First-principles data

r²SCAN predicts that Ti₁₂GaSn₃ (Pmmm) has a net spin moment with SOC of 2.88 μB per formula unit.
r2SCAN+rVV10 gives MnTi₅S₁₀ (P3̄m1) a free-carrier plasma frequency of 1.29 eV, an rms electron group velocity at E_F of 2.35 ×10⁵ m/s, a ρ_0 × λ of 76.9 ×10⁻¹⁶ Ω m², a lowest plasma frequency ω_p of 0.35 eV, a maximum plasma energy ħω_p of 1.56 eV and a resistivity × MFP along the best axis of 53.3 ×10⁻¹⁶ Ω m².
r2SCAN+rVV10 gives the (0001) surface of Y2C (P-3m1) (ending in Y over C) a surface energy σ of 0.87 J/m².
r2SCAN+D4 gives α-InCl (P213) a cell volume per atom of 30.2 A^3/atom. As measured, InCl (P213) has a volume of 29.56 Å³/atom (diffraction).
r²SCAN gives Sc₅Fe₂Au (I4/mcm) a mean-field ordering temperature of 972 K, a Weiss temperature of 972 K and a bandwidth of the spin-wave dispersion of 340 meV.
GGA-PBEsol predicts that the TaNb₂Mo₃ (110) surface (Amm2) (slab thickness = 7.8 Å) has an electronic DOS in a window of about ±0.2 eV centered on the Fermi energy of 0.883 states/eV per atom.
B3LYP+SOC predicts that zircon LuVO₄ has a calculated band-gap energy of 4.78 eV. Experimentally, it has a band gap of 3.76 eV (optical absorption).
r²SCAN gives Ba₃CdPtO₆ (R3̄c) a V_zz at the O nucleus of 10.6 ×10²¹ V/m², a quadrupole asymmetry parameter for oxygen of 0.47, a magnitude of the O quadrupole coupling constant of 6.55 MHz and a highest zero-field quadrupole resonance frequency of the O nuclei of 1.89 MHz.